Within r²SCAN, B4 Mn5 Zr2 (Fmmm) is found to have an energy above hull (E_hull) of 226 meV per atom, a cohesive energy per atom of 5.11 eV per atom, a D(EF) of 0.45 per eV per atom, an unrenormalized Sommerfeld coefficient γ0 of 11.7 mJ/(mol K²) and a volumetric mass density of 6.56 g/cc.
Ca4 F3 H5 (P-43m) was studied in PET-OMAD-S (machine-learned potential), where its average linear thermal expansion coefficient at 300 K equals 14.60 10⁻⁶/K, its Grüneisen parameter at 300 K equals 1.299, its Cp(300 K) equals 199.1 J/(mol K) and its entropy at 298.15 K equals 203.9 J/(mol K).
MgIn2Ge (P4/mmm) was studied in r²SCAN, where its energy above hull (E_hull) equals 179 meV per atom, its cohesive energy per atom equals 2.55 eV per atom, its D(EF) equals 0.42 per eV per atom, its unrenormalized Sommerfeld coefficient γ0 equals 4.00 mJ/(mol K²) and its volumetric mass density equals 6.08 g/cc.
Within r²SCAN, Au2 Bi1 (I4/mmm) is found to have an energy above hull (E_hull) of 123 meV per atom, a cohesive energy per atom of 2.93 eV per atom, a D(EF) of 0.34 per eV per atom, an unrenormalized Sommerfeld coefficient γ0 of 2.43 mJ/(mol K²), a volumetric mass density of 15.42 g/cc and a formation energy with SOC of 0.178 eV per atom. When Au2 Bi1 (maldonite, Fd-3m) is measured, the density is 15.7 g/cm³ (calculated from X-ray cell). When Au2 Bi1 (Fd-3m) is measured, the Sommerfeld coefficient is 2.301 mJ/(mol K²) (by low-temperature heat capacity, on a single crystal).
Within r²SCAN, Ga3 Rh2 Ru1 (P-3m1) is found to have an energy above hull (E_hull) of 0.0 meV per atom, a cohesive energy per atom of 4.93 eV per atom, a D(EF) of 0.21 per eV per atom, an unrenormalized Sommerfeld coefficient γ0 of 2.88 mJ/(mol K²) and a volumetric mass density of 10.61 g/cc.
Within r²SCAN, Ga1 Sn2 Zr6 (P-62m) is found to have an energy above hull (E_hull) of 0.0 meV per atom, a cohesive energy per atom of 5.40 eV per atom, a D(EF) of 0.69 per eV per atom, an unrenormalized Sommerfeld coefficient γ0 of 14.67 mJ/(mol K²), a volumetric mass density of 7.08 g/cc and a formation energy with SOC of -0.569 eV per atom.
Within PBEsol+DMFT, Al2 B2 Fe1 Mn2 (Cmmm) is found to have an electronic specific-heat coefficient γ of 15.400 mJ/(mol K²).
Within PBEsol+DMFT, PtNi2 (C2/m) is found to have an electronic specific-heat coefficient γ of 31.47 mJ/(mol K²).